Simulation summary

Task: estimate the r²SCAN result for the (20-1) surface of Ga4TiO8 in C2/m.
Answer: valence band maximum below the vacuum level 8.17 eV

Task: estimate the PET-MAD result for NiLa2Sb2 in P6_3/mmc, no. 194 (temperature: 1200).
Answer: difference between the highest and lowest coefficients of linear thermal expansion along the lattice axes over 300–1200 K, from molecular dynamics with a universal machine-learning interatomic potential 19.5 10⁻⁶/K

Q: What does r2SCAN+U give for MnCoLaSr2O7 in Cm, no. 8?
A: The incompressibility is 151 GPa.

Task: estimate the r2SCAN+U result for Mn2GeO4 in Pnma, no. 62 (at 600 K).
Answer: lattice contribution to the thermal conductivity parallel to a 1.3 W m-1 K-1, LTC along the b-axis 2.4 W m-1 K-1 and lattice thermal conductivity along the c axis 2.5 W m-1 K-1

Task: estimate the r²SCAN result for AlRb3O3 in C2/m, no. 12.
Answer: electron polaron coupling constant α 3.22, binding energy of the electron polaron 119 meV, effective mass of the electron polaron 0.79 mₑ and effective LO phonon energy ħω_LO 35 meV

Task: estimate the r2SCAN shifted to the HSE06 gap result for alpha-Dy2S3.
Answer: refractive index extrapolated to infinite wavelength 2.65, high-frequency dielectric constant 7.01, refractive index at a wavelength of 589 nm 2.87, Δn(λ → ∞) 0.034, 589 nm birefringence 0.046 and direct optical absorption onset E_onset at 1 μm⁻¹ 2.10 eV
In the lab, Dy2S3 (γ, Th3P4-defect structure, I-43d) shows an electronic permittivity of 7.8.

Task: estimate the r²SCAN result for a CuNa2As(1 0 0) slab in Cmcm, no. 63 (top layer Na, then CuAs).
Answer: E_surf 0.42 J m-2

Q: What does r²SCAN give for Ba2PdAu3Zn4 in P-4m2?
A: The Ba-5d N(EF) per eV per Ba atom is 0.71, the Pd-4d N(EF) per eV per Pd atom is 0.17, the Au-5d N(EF) per eV per Au atom is 0.061 and the Zn-3d N(EF) per eV per Zn atom is 0.005.

Task: estimate the r2SCAN+rVV10 with HSE06 band edges result for Al(111) on top of Ca2PI(0001) (remark: this method failed a lab check: a barrier's change between two metals on one substrate).
Answer: n-SBH 0.770 eV and p-SBH 1.55 eV

Task: estimate the HSE06 + spin-orbit coupling result for the Zn0.5Hg0.5S–AlAs heterointerface on a (110) Ge substrate.
Answer: barrier height for holes going from the first layer to the second layer -0.642 eV, theoretical band gap of the first layer 1.575 eV and theoretical band gap of the second layer 1.967 eV

Q: What does r2SCAN+rVV10 give for Sn3Rh2S3 in R-3, no. 148?
A: The theoretical band-gap energy is 0.67 eV.

Task: estimate the r2SCAN with HSE06 band edges result for V_O in HfMg2O4 in C2/m, no. 12 (site 4i at 0.16 0 0.32, in the growth that favours it most) (remark: further charges may be stable).
Answer: defect formation energy E^f for a mid-gap Fermi level -0.30 eV

Task: estimate the r²SCAN result for Ti5SiB2 in I4/mcm.
Answer: average partial charge on titanium by Bader partitioning 1.18 e, average partial charge on silicon by Bader partitioning -2.31 e and average partial charge on boron by Bader partitioning -1.80 e

Q: What does PBEsol give for AuLa2LiO2S2 in P-4m2, no. 115 (remark: doubtful)?
A: The effective mass of electrons is 0.33 mₑ.

Task: estimate the r2SCAN with HSE06 band edges result for N_O in WAlO4 in C2/m, no. 12 (site 4i at 0.39 0 0.22).
Answer: zero-phonon line (ZPL) for hole capture at q = -1 1.51 eV, lattice relaxation energy for hole capture by the -1 charge state 0.88 eV, classical hole capture barrier (q = -1) 0.11 eV and Eem (radiative h⁺ capture, initial charge -1) 0.63 eV

Q: What does r2SCAN+rVV10 with HSE06 band edges give for H_i in Ta2Cu3Tl3S8 in C2, no. 5 (in the growth that favours it most)?
A: The formation energy in the +1 charge state with the Fermi level at the valence band maximum is 0.34 eV and the formation energy in the -1 charge state with the Fermi level at the valence band maximum is 3.38 eV.

Q: What does r²SCAN give for Zr6GaSn in Pm-3?
A: The stiffness coefficient c11 is 204 GPa, the stiffness coefficient c12 is 56.2 GPa and the stiffness coefficient c44 is 44.5 GPa.

Q: What does r²SCAN give for clinosafflorite (CoAs2) (+1% uniaxial strain along [010])?
A: The lowest zone-center optical phonon frequency (negative if imaginary) is 105.6 cm-1, the lattice thermal conductivity at room temperature, averaged over x, y and z is 25.11 W m-1 K-1 and the mean phonon thermal conductivity κph at room temperature, excluding phonon-isotope scattering is 25.11 W m-1 K-1.
Experimentally, unstrained CoAs2 (P21/c) has a thermal conductivity of 11.7 W/(m K) (polycrystal, 300 K, total thermal conductivity).

Task: estimate the PBEsol+DMFT at 600 K with a fixed double counting result for Co3BaN2 in P-3m1, no. 164 (double counting: fixed, bands: pbesol, kelvin: 600).
Answer: magnetic-ion share of the DMFT DOS at the gap edge where that share is smaller (0 if gapless or if a wide band sets the gap) 0.00 %

Task: estimate the r2SCAN+rVV10 result for Te3Se in Pmmn, no. 59.
Answer: average volume per atom 30.4 Å³ per atom

Task: estimate the r2SCAN+D3(BJ) result for AsSeCl in C2/m.
Answer: average volume per atom 24.5 Å³ per atom

Q: What does r²SCAN give for CrCoN2 in I-42d, no. 122?
A: The local magnetic moment on Co is 2.12 μ_B, the local magnetic moment on Cr is -1.44 μ_B and the local magnetic moment on N is 0.22 μ_B.

Q: What does r2SCAN+rVV10 with HSE06 band edges give for Co_V in VO5P in P4/n, no. 85?
A: The emission linewidth at room temperature for hole capture by the -2 charge state is 0.59 eV.

Task: estimate the r2SCAN with HSE06 band edges result for Cu_Sr in cubic TiSrO3 in Pm-3m, no. 221 (remark: The perfect crystal gains by a distortion that a defect or a carrier set off in another calculation, so it is probably unstable at 0 K, and these numbers are for the undistorted form).
Answer: 300 K emission peak width (FWHM) for capture of a CBM electron by the +1 charge state 0.69 eV

Task: estimate the r²SCAN result for LaNaP2O7 in Pnma, no. 62.
Answer: number of electrons in occupied 5d states per La atom 1.0, VBM-referenced center of mass of the occupied La 5d partial DOS -3.35 eV, number of electrons in occupied 4f states per La atom 0.2, VBM-referenced center of mass of the occupied La 4f partial DOS -2.14 eV, number of electrons in occupied 3p states per P atom 1.1 and VBM-referenced center of mass of the occupied P 3p partial DOS -5.03 eV

Task: estimate the r²SCAN result for HfMnN2 in I4_1/amd, no. 141.
Answer: B/G 1.47, compressional wave velocity 6.21 km/s, transverse sound velocity 3.71 km/s, Debye-averaged speed of sound 4.11 km/s, θD 545 K and minimum phonon thermal conductivity 1.5 W m-1 K-1

Task: estimate the HSE06 result for CoPbCa2Cl8 in P2/m, no. 10.
Answer: theoretical band-gap energy 3.87 eV

Task: estimate the r2SCAN+rVV10 result for Sn2InSb in I-42d, no. 122.
Answer: solar absorptance of an opaque sample 53 %, daylight transmission at 10 nm thickness 26 %, hyperbolic spectral bandwidth Δ(ħω) 0.00 eV and average interband dielectric loss factor ε″ over the 800–2500 nm band 16

Task: estimate the r2SCAN+rVV10 result for amorphous indium tin oxide (In0.73Sn0.27O1.635) (remark: a learned potential made the glass).
Answer: harmonic heat capacity at 500 K 0.420 kJ/(kg K) and harmonic heat capacity at 600 K 0.432 kJ/(kg K)

Task: estimate the r²SCAN result for AgCoZr4 in P4/mcc, no. 124.
Answer: imaginary part of the dielectric constant due to interband transitions at 3 eV 14 and imaginary part of the dielectric constant due to interband transitions at 5 eV 8.2

Q: What does AMSET, without screening, in r2SCAN with spin-orbit coupling give for Cu2BeSiS4 in I-42m (temperature: 600, carriers: electrons, doping: 19)?
A: The AMSET-calculated electron mobility μe at 600 K is 38 cm2/V·s, the AMSET thermopower at n = 10¹⁹ cm⁻³ and T = 600 K is -422 μV/K and the maximum n-type power factor at 600 K (AMSET) is 23.7 μW/(cm K²).

Task: estimate the r²SCAN result for Nb2ZrZnO8 in P2, no. 3.
Answer: energy above hull (E_hull) 17 meV/atom, cohesion energy 6.47 eV per atom and crystal density 5.59 g/cm^3